DFT results

CsTlPb$_2$Br$_6$ (R3, No. 146) was studied in r²SCAN+rVV10, where its E_above_hull equals 51 meV per atom, its E$_{coh}$ equals 3.04 eV/atom, its density ρ equals 5.28 g cm⁻³ and its SOC-corrected formation energy equals -1.142 eV/atom.
IrWSe4 (Cm) was studied in r²SCAN+rVV10, where its E_above_hull equals 101 meV per atom, its E$_{coh}$ equals 4.88 eV/atom, its density ρ equals 8.86 g cm⁻³ and its SOC-corrected formation energy equals -0.398 eV/atom.
FrNbO3 (P-1) was studied in r²SCAN, where its E_above_hull equals 0.0 meV per atom, its density ρ equals 6.09 g cm⁻³ and its SOC-corrected formation energy equals -2.691 eV/atom.
Within r²SCAN, Na$_3$Sc$_3$HfO$_8$ (R$\bar{3}$m, No. 166) is found to have an E_above_hull of 44 meV per atom, an E$_{coh}$ of 6.17 eV/atom, a density ρ of 4.46 g cm⁻³ and a SOC-corrected formation energy of -3.211 eV/atom.
Within r²SCAN+rVV10, C$_{12}$H$_{18}$Au$_2$CuN$_6$ (P2$_1$, No. 4) is found to have an E_above_hull of 219 meV per atom, an E$_{coh}$ of 4.50 eV/atom, a density ρ of 2.88 g cm⁻³ and a SOC-corrected formation energy of -0.008 eV/atom.
Within r²SCAN+U+rVV10, RbMnICl$_6$ (Cm, No. 8) is found to have an E_above_hull of 129 meV per atom, a density ρ of 3.03 g cm⁻³ and a SOC-corrected formation energy of -1.083 eV/atom.
Sr$_3$Ce$_2$UAs$_6$ (C2/m, No. 12) was studied in r²SCAN+rVV10 (remark: One compound that might be among its lowest competing phases, Ce5UAs6 (from Alexandria, space group C2/m, with 12 atoms in its primitive cell), went uncalculated, so the energy above the hull may be too low), where its E_above_hull equals 0.0 meV per atom.
Li$_6$Po$_2$Se (I4/mmm, No. 139) was studied in r²SCAN, where its E_above_hull equals 26 meV per atom, its E$_{coh}$ equals 2.94 eV/atom, its density ρ equals 4.40 g cm⁻³ and its SOC-corrected formation energy equals -1.064 eV/atom.
BaPuTiO$_6$ (P$\bar{3}$1c, No. 163) was studied in r²SCAN+U, where its E_above_hull equals 93 meV per atom and its density ρ equals 6.03 g cm⁻³.
Within r²SCAN, ScGaS$_3$ (Pnma, No. 62) is found to have an E_above_hull of 3 meV per atom, an E$_{coh}$ of 4.65 eV/atom and a density ρ of 3.03 g cm⁻³.
Within r²SCAN+rVV10, 2H-tungsten ditelluride (P6$_3$/mmc, No. 194) is found to have an E_above_hull of 30 meV per atom, an E$_{coh}$ of 4.55 eV/atom, a density ρ of 9.46 g cm⁻³ and a SOC-corrected formation energy of -0.054 eV/atom. In the lab, WTe2 (Pmn21) shows a formation enthalpy of -38 kJ/mol (single crystal, 298.15 K, fluorine combustion calorimetry). In the lab, WTe2 (orthorhombic, Pmn21) shows a density of 9.51 g/cm³.
CoPd2O6 (P-31m) was studied in r²SCAN+U+rVV10, where its E_above_hull equals 100 meV per atom and its density ρ equals 6.30 g cm⁻³.
CsZnGaAs$_2$ (C2/m, No. 12) was studied in r²SCAN+rVV10, where its E_above_hull equals 54 meV per atom, its E$_{coh}$ equals 2.81 eV/atom and its density ρ equals 5.01 g cm⁻³.
Within r²SCAN+rVV10, NaZnAsSe$_3$ (P2$_1$/m, No. 11) is found to have an E_above_hull of 76 meV per atom, an E$_{coh}$ of 2.96 eV/atom and a density ρ of 4.59 g cm⁻³.
Within r²SCAN+rVV10, K$_3$Y$_2$SbTe$_6$ (C2/m, No. 12) is found to have an E_above_hull of 1 meV per atom, an E$_{coh}$ of 3.75 eV/atom, a density ρ of 4.67 g cm⁻³ and a SOC-corrected formation energy of -1.302 eV/atom.
C$_{18}$H$_{14}$ClN$_3$O$_3$ (P$\bar{1}$, No. 2) was studied in r²SCAN+rVV10, where its E_above_hull equals 249 meV per atom, its E$_{coh}$ equals 5.19 eV/atom and its density ρ equals 1.55 g cm⁻³.